Within DFT-r2SCAN, La4ZnIn2 (space group R-3m) is found to have a mean atomic volume of 33.1 A^3/atom.
Within SevenNet-0 (machine-learned potential), Rb2PdO2 (space group Immm) is found to have a mean atomic volume of 19.2 A^3/atom.
Within DFT-PBEsol, ZnGaSbTe (space group R3m) is found to have a mean atomic volume of 28.3 A^3/atom.
Pt2Ni2GeSi (space group P4mm) was studied in DFT-r2SCAN, where its mean atomic volume equals 13.1 A^3/atom.
Within DFT-r2SCAN, RhCuZn4 (space group Cmcm) is found to have a mean atomic volume of 13.2 A^3/atom.
Within DFT-r2SCAN, Mn3B4 (space group Immm) is found to have a mean atomic volume of 8.1 A^3/atom. In the lab, it shows a volume of 8.24 Å³/atom (diffraction).
Sc4TiO8 (space group C2/m) (+1.5% (010) biaxial strain) was studied in DFT-PBEsol, where its mean atomic volume equals 12.3 A^3/atom.
mercurous fluoride (space group I4/mmm) was studied in vdW-DF3-opt2, where its mean atomic volume equals 18.8 A^3/atom. Experimentally, it has a volume of 18.25 Å³/atom (diffraction).
cubic scandium oxide was studied in vdW-DF-cx, where its mean atomic volume equals 11.8 A^3/atom. In the lab, it shows a volume of 11.89 Å³/atom (296 K, diffraction).
Within r2SCAN+rVV10, Th2TeSe3 (space group Pmn21) is found to have a mean atomic volume of 26.7 A^3/atom.
IrAsO4 (space group I41md) was studied in vdW-DF-cx, where its mean atomic volume equals 10.9 A^3/atom.
Within DFT-r2SCAN, SrCaS2 (space group P4/mmm) (+3% (001) biaxial strain) is found to have a mean atomic volume of 26.8 A^3/atom.